Computed values

Crystal  Space group  System  expt.  Method  Remark  Result
LaYPd2As2  P-3m1  -  -  DFT-r2SCAN  -  E_hull 7 meV per atom; cohesive energy of the solid 5.01 eV/atom; total DOS at the Fermi energy 0.18 per eV per atom; bare Sommerfeld coefficient 2.58 mJ/(mol K²); D_calc 7.71 g/cc
FrIrCl6  R-3m  -  -  r²SCAN+rVV10  -  E_hull 33 meV per atom; total DOS at the Fermi energy 0.53 per eV per atom; bare Sommerfeld coefficient 10.08 mJ/(mol K²); D_calc 4.46 g/cc; SOC-corrected formation energy -1.075 eV/atom
molybdenum hemicarbide (Mo2C)  R-3m  -  Mo2C (Pbcn): Sommerfeld coefficient 5.61 mJ/(mol K²) (at a low temperature, from the heat capacity, on a polycrystal)  PBEsol+DMFT  -  Sommerfeld coefficient 4.122 mJ/(mol K²)
strontium monoselenide (SrSe)  P63/mmc  -  -  DFT-r2SCAN  -  lowest ω_opt(Γ) (< 0 if imaginary) 79.39 cm⁻¹; linear CTE α_avg (300 K) 13.92 ppm/°C; linear thermal expansion coefficient perpendicular to the c axis at 300 K 13.92 ppm/°C; linear thermal expansion coefficient parallel to the c axis at 300 K 13.93 ppm/°C; mode-averaged Grüneisen parameter at T = 300 K 1.421; molar heat capacity at constant pressure and 300 K 49.40 J/(mol K)
Ni3CuAl4  P4/mmm  -  -  DFT-r2SCAN  -  E_hull 11 meV per atom; cohesive energy of the solid 4.60 eV/atom; total DOS at the Fermi energy 0.31 per eV per atom; bare Sommerfeld coefficient 5.84 mJ/(mol K²); D_calc 6.01 g/cc
V2W  P-3m1  -  -  DFT-r2SCAN  -  E_hull 0.0 meV per atom; cohesive energy of the solid 5.83 eV/atom; total DOS at the Fermi energy 1.12 per eV per atom; bare Sommerfeld coefficient 7.95 mJ/(mol K²); D_calc 11.18 g/cc; SOC-corrected formation energy -0.051 eV/atom
V3Te2Se4  Cm  +1% uniaxial deformation along [010]  -  PBEsol+DMFT  -  Sommerfeld coefficient 25.776 mJ/(mol K²)
Ti3PS3  I4132  -  -  DFT-r2SCAN  -  E_hull 51 meV per atom; cohesive energy of the solid 5.25 eV/atom; total DOS at the Fermi energy 0.30 per eV per atom; bare Sommerfeld coefficient 4.97 mJ/(mol K²); D_calc 3.76 g/cc
MgTaRh2  P4/mmm  -  -  PBEsol+DMFT  -  Sommerfeld coefficient 8.072 mJ/(mol K²)
YRhSi2  R-3m  -  -  DFT-r2SCAN  -  E_hull 70 meV per atom; cohesive energy of the solid 5.67 eV/atom; total DOS at the Fermi energy 0.30 per eV per atom; bare Sommerfeld coefficient 2.88 mJ/(mol K²); D_calc 5.87 g/cc
thallium metaperiodate (TlIO4)  I41/a  -  -  DFT-r2SCAN  -  C_v(50 K) 51.6 J/(mol K); C_v(100 K) 78.6 J/(mol K); C_v(200 K) 105.6 J/(mol K); C_v(298 K) 120.0 J/(mol K); C_v(600 K) 139.2 J/(mol K); C_v(1000 K) 145.2 J/(mol K)
amorphous Te0.8571Ge0.1429  -  -  -  r²SCAN+rVV10  a learned potential made the glass  vibrational entropy at 300 K 6.01 k_B per atom; ZPE 18.0 meV per atom